Thallium has a first electron affinity of 0.32 eV.

What is the first electron affinity of lead? It is 0.36 eV.

The measured first electron affinity of bismuth is 0.94 eV.

What is the first electron affinity of astatine? It is 2.42 eV.

The first electron affinity of radon is not positive, as its atom forms no stable anion.

Thorium has a first electron affinity of 0.61 eV.

In the gas phase, uranium has a first electron affinity of 0.31 eV as a free atom.